compound; symmetry; theory; result; experiment
triclinic C22H34CoN2O20Zn; P-1, No. 2; r2SCAN+U+rVV10; magnetic polarization J 0.050 T; -
triclinic Tl2InVF6 (thallium indium vanadium fluoride); P-1, No. 2; r2SCAN+U; magnetic polarization J 0.13 T; -
monoclinic Ba5Ga4 intermetallic; C2/m, No. 12; r2SCAN meta-GGA; "magnetic polarization J 0.024 T; P(EF) -9 %"; -
Y3HfCo8; R3m; r2SCAN meta-GGA; "magnetic polarization J 0.53 T; P(EF) -33 %"; -
KNpO3; Pnma; r2SCAN meta-GGA; magnetic polarization J 0.29 T; -
hexagonal LaFeCo3B (lanthanum iron cobalt boride); P6/mmm, No. 191; r2SCAN meta-GGA; "magnetic polarization J 0.74 T; P(EF) -58 %"; -
L12 triuranium silicide; -; r2SCAN meta-GGA; "magnetic polarization J 0.25 T; P(EF) 30 %"; -
tetragonal Ti5Zn2Ga intermetallic; I4/mmm, No. 139; r2SCAN meta-GGA; "magnetic polarization J 0.21 T; P(EF) -5 %"; -
tetragonal Ni2MnAl intermetallic; P4/mmm, No. 123; r2SCAN meta-GGA; "magnetic polarization J 1.16 T; P(EF) -14 %"; -
NaTiVTe4; P1; r2SCAN+rVV10; "magnetic polarization J 0.13 T; P(EF) 69 %"; -
monoclinic MnTi2Se6 (manganese titanium selenide); C2/m, No. 12; r2SCAN+rVV10; "magnetic polarization J 0.18 T; P(EF) 66 %"; -
trigonal Sr6NiPt intermetallic; P-31c, No. 163; r2SCAN meta-GGA; "magnetic polarization J 0.004 T; P(EF) 13 %"; -
rhombohedral Cs2Ag2Cd intermetallic; R-3m, No. 166; r2SCAN+rVV10; "magnetic polarization J 0.015 T; P(EF) 4 %"; -
Cs2CrS3; Cmce; r2SCAN+rVV10; magnetic polarization J 0.12 T; -
tetragonal Ca2MnPd9 intermetallic; P4/mmm, No. 123; r2SCAN meta-GGA; "magnetic polarization J 0.31 T; P(EF) -23 %"; -
tetragonal NbNi14Al intermetallic; P4/mmm, No. 123; r2SCAN meta-GGA; "magnetic polarization J 0.42 T; P(EF) -76 %"; -
Ti4Mn2N; Fd-3m; r2SCAN meta-GGA; "magnetic polarization J 0.32 T; P(EF) 1 %"; -
Sr2NiFeO6; Fm-3m; r2SCAN+U; "magnetic polarization J 0.49 T; P(EF) -21 %"; SrFe0.5Ni0.5O3 (alloy, Pm-3m): saturation moment per atom = 0.36 μB (5 K, SQUID magnetometry)
orthorhombic Y2ZnAl2 intermetallic; Immm, No. 71; r2SCAN meta-GGA; "magnetic polarization J 0.10 T; P(EF) 18 %"; -
trigonal TlMnGaF6 (thallium manganese gallium fluoride); P312, No. 149; r2SCAN+U; magnetic polarization J 0.39 T; -
monoclinic Rb3Ce2PuS6 (rubidium cerium plutonium sulfide); C2/m, No. 12; r2SCAN+rVV10; magnetic polarization J 0.23 T; -
Sc8GaTe3; Pm; r2SCAN meta-GGA; "magnetic polarization J 0.012 T; P(EF) 2 %"; -
rhombohedral Cr2Fe3Ge2 (chromium iron germanide); R3m, No. 160; r2SCAN meta-GGA; "magnetic polarization J 0.98 T; P(EF) -20 %"; -
cubic Zr2Co6C (zirconium cobalt carbide); Fm-3m, No. 225; r2SCAN meta-GGA; "magnetic polarization J 0.22 T; P(EF) -82 %"; -
tetragonal AgGa3Cr8Se16 (silver gallium chromium selenide); P-4m2, No. 115; r2SCAN meta-GGA; "magnetic polarization J 0.49 T; P(EF) 76 %"; -
tetragonal Fe3Co4Rh intermetallic; P4/mmm, No. 123; r2SCAN meta-GGA; "magnetic polarization J 2.14 T; P(EF) -64 %"; -
B2 CuTi; Pm-3m, No. 221; r2SCAN meta-GGA; "magnetic polarization J 0.40 T; P(EF) -44 %"; -
C24H22CuN4O4; P-1; r2SCAN+rVV10; magnetic polarization J 0.023 T; -
orthorhombic Co2NiRh intermetallic; Pmma, No. 51; r2SCAN meta-GGA; "magnetic polarization J 1.39 T; P(EF) -69 %"; -
YFe6In6; Immm; r2SCAN meta-GGA; "magnetic polarization J 0.78 T; P(EF) -42 %"; -
trigonal Ba3ScTi2O9 (barium scandium titanium oxide); P-3m1, No. 164; r2SCAN meta-GGA; "magnetic polarization J 0.058 T; P(EF) -96 %"; -
tetragonal EuInN (europium indium nitride); P4/nmm, No. 129; r2SCAN meta-GGA; "magnetic polarization J 1.35 T; P(EF) 84 %"; -